Calculated properties

- Au3GaAl2 (P2_1/m): r²SCAN colour parameter L* 83, a* coordinate in CIELAB color space 0.00, CIE b* -1, metric chroma C*ab 1
- tungsten sulfide selenide (P-3m1), Pm atom occupying a W lattice site: r²SCAN+rVV10 with HSE06 band edges (remark: further charges may be stable) zero-phonon transition energy for electron capture by the q = 0 defect 1.07 eV, Franck-Condon shift dFC for capture of an electron by a center of charge 0 0.08 eV, mean phonon energy of the q → q − 1 electron-capture transition with q = 0 20 meV, lower limit on the Huang–Rhys factor for electron capture by a center of charge 0 3.9, classical electron capture barrier ΔEb (initial charge 0) 3.26 eV, luminescence band maximum for radiative capture of an electron by the defect with charge 0 1.00 eV
- K2InNpO6 (Fm-3m): r²SCAN principal component of the electric field gradient at the potassium site 0.00 ×10²¹ V/m², principal component of the electric field gradient at the indium site 0.00 ×10²¹ V/m², principal component of the electric field gradient at the neptunium site 0.00 ×10²¹ V/m², principal component of the electric field gradient at the oxygen site 6.47 ×10²¹ V/m², ηQ(O) 0.00, O quadrupolar coupling constant CQ (absolute value) 4.01 MHz
- ZnGe2Br6 (C2/c): HSE06 theoretical electronic band gap 2.94 eV
- Rh3Ge (I4/mcm): r²SCAN principal component of the electric field gradient at the germanium site -5.18 ×10²¹ V/m², ηQ(Ge) 0.00, Ge quadrupolar coupling constant CQ (absolute value) 24.5 MHz, highest NQR transition frequency for Ge 4.09 MHz
- Hf2Ni3As3 (Pnma): r²SCAN modulus of rigidity (G) 68 GPa, Young's modulus 179 GPa
- Ag5AsSe4 (P1), p-type conduction: HSE06 + spin-orbit coupling thermopower S with 1e+18 carriers/cm³ at 300 K 522 uV/K, thermopower S with 1e+19 carriers/cm³ at 300 K 327 uV/K, thermopower S with 1e+20 carriers/cm³ at 300 K 152 uV/K, thermopower S with 1e+21 carriers/cm³ at 300 K 41 uV/K
- PbFe2TeO6 (Cmc2_1): r²SCAN+U ρ 6.72 g/cm³, formation energy ΔEcp relative to the most competing phases 45 meV atom⁻¹
- Cd4TeSe2S (I-42m): r²SCAN+rVV10 rms vibrational amplitude of cadmium along a single axis at T = 298 K 0.146 Å, rms vibrational amplitude of tellurium along a single axis at T = 298 K 0.129 Å, rms vibrational amplitude of selenium along a single axis at T = 298 K 0.127 Å, rms vibrational amplitude of sulfur along a single axis at T = 298 K 0.125 Å
- 2-manganese tetraphosphide: r²SCAN μ_spin(Mn) 0.00 μ_B
- Ni2ZnB (C2/m): r²SCAN modulus of rigidity (G) 75.1 GPa, Young's modulus 199 GPa, Poisson's coefficient ν 0.33, ρ 8.15 g/cm³, K 191 GPa, universal elastic anisotropy (AU) 1.3
- wurtzite AlN (P63mc), Ga on Al's site next to interstitial N: HSE06 trap level Et − Ev (-/0) 2.69 eV, trap depth Ec − Et (-/0) 2.91 eV, trap level Et − Ev (3-/-) 4.98 eV, trap depth Ec − Et (3-/-) 0.62 eV
- KYGe2Cl8 (P-1): r²SCAN + spin-orbit coupling spin-splitting energy ΔE (VB) 0.00 meV, VB spin-splitting coefficient α 0.00 eV Å, spin-orbit-induced spin splitting in the conduction band 0.00 meV, coefficient α of the linear-in-k spin splitting in the conduction band 0.00 eV Å
- Ba3Zn2Ge4 (C2/m): r²SCAN plasma frequency ωp 2.01 eV, √⟨v_F²⟩ 4.54 ×10⁵ m/s, bulk resistivity × electron mean free path 59.6 ×10⁻¹⁶ Ω m², plasma frequency along the direction where it is lowest 1.07 eV, ħω_p (max) 2.59 eV, product of bulk resistivity and mean free path (ρ0λ) along the optimal axis 40.2 ×10⁻¹⁶ Ω m²
- Ag2CdGeTe4 (I-4): r²SCAN + spin-orbit coupling (remark: The undoped crystal's own electrons and holes change the coefficient by 10 μV/K or more up to 10¹⁸ per cm³ at 300 K, up to 10¹⁹ at 600 K and up to 10²⁰ at 900 K, and the second set's often at heavier doping and lower temperature too. Those values, of which some even have their sign reversed, hang on the gap, and on giving electrons and holes the same relaxation time. r2SCAN usually makes a gap too narrow. HSE06 gives these bands a gap of 0.61 eV) intrinsic Seebeck coefficient at 300 K with DOS scattering -294 uV/K, intrinsic Seebeck coefficient at 600 K with DOS scattering -156 uV/K, intrinsic Seebeck coefficient at 900 K with DOS scattering -111 uV/K
- iron disilicide (P4/mmm), biaxially strained by -1.6% in the (001) plane: r²SCAN minimum optical phonon frequency ω_min at the Γ point (imaginary modes negative) 246.6 cm^-1
- ScIn2S4 (Imma): r²SCAN mean atoms-in-molecules (AIM) charge on Sc 1.83 e, mean atoms-in-molecules (AIM) charge on In 1.29 e, mean atoms-in-molecules (AIM) charge on S -1.10 e
- Ag3Te2Cl2 (C2/m): r²SCAN+rVV10 DOS at EF with SOC 0.30 per eV per atom
- PbCd3(CO3)4 (R32): r²SCAN electron effective mass 3.60 m_0
- CaNiCu4 (P-6m2): r²SCAN bulk modulus B0 113 GPa
- ilmenite-type calcium tin oxide, -1% axial strain in the [11-20] direction: r²SCAN volume per atom 13.3 Å³ per atom; vs experimental value: unstrained CaSnO3 (R-3): volume 13.29 Å³/atom (diffraction)
- ScSnSe3 (R-3): r²SCAN+rVV10 volume per atom 27.4 Å³ per atom
- CsScSe2 (Immm), 8 GPa: HSE06 theoretical lowest direct band-gap energy E_dir 2.086 eV, median optical excitation energy 6.594 eV
- alpha-quartz silicon dioxide (P3_221), complex of a Ga atom occupying a Si lattice site and a Mg atom occupying a Si lattice site: PBE0 trap level Et − Ev (-/0) 3.02 eV, trap level Et − Ev (2-/-) 3.85 eV
- C4H3NO3 (P2_1/c): HSE06 theoretical electronic band gap 4.20 eV
- boron thiophosphate (I222), at T = 300 K: r²SCAN+rVV10 force from third-order IFCs as % of that from second-order IFCs at classical thermal displacements 15, four-phonon percentage of the total scattering rate of heat-carrying phonons 19, percentage of κ_lat carried by phonon coherences 1
- dichromium triselenide (P-1): HSE06 theoretical electronic band gap 0.00 eV
- Ce(H2PO2)3·H2O (P-1): r²SCAN+rVV10 energy above the ground-state hull 54 meV atom⁻¹, cohesive energy of the solid 4.33 eV atom⁻¹, ρ 2.74 g/cm³
- calcium selenate (I4_1/a), La atom occupying a Ca lattice site: HSE06 trap level Et − Ev (-/+) 4.39 eV, trap depth Ec − Et (-/+) 1.39 eV
- Y8CuAs3Te4 (R-3m): r²SCAN+rVV10 E_f -1.53 eV atom⁻¹
- Ag3CoF6 (P2_1/c): r²SCAN+U B/G 7.07, P-wave velocity VP 3.52 km s⁻¹, transverse speed of sound 1.21 km s⁻¹, Debye velocity 1.38 km s⁻¹, θD 172 K, minimum lattice contribution to the thermal conductivity 0.58 W/(m K)
- TiMoCo2 (Cmmm): PBEsol E_f -0.14 eV atom⁻¹